NdZnAsO [P4/nmm] / DD-r2SCANH (remark: 4f levels left out) / theoretical energy gap 1.78 eV; vs experiment: optical gap = 1.9 eV (roughly, at an unstated temperature, by optical measurement)
Li₂MnNaO₄ [No. 31] / HSE06 / theoretical energy gap 3.63 eV
Cr₂O₁₂Se₄Zn [No. 7] / HSE06 / theoretical energy gap 3.96 eV
Hf2Pd2Au2InAl [P-4m2] / r²SCAN / theoretical energy gap 0.00 eV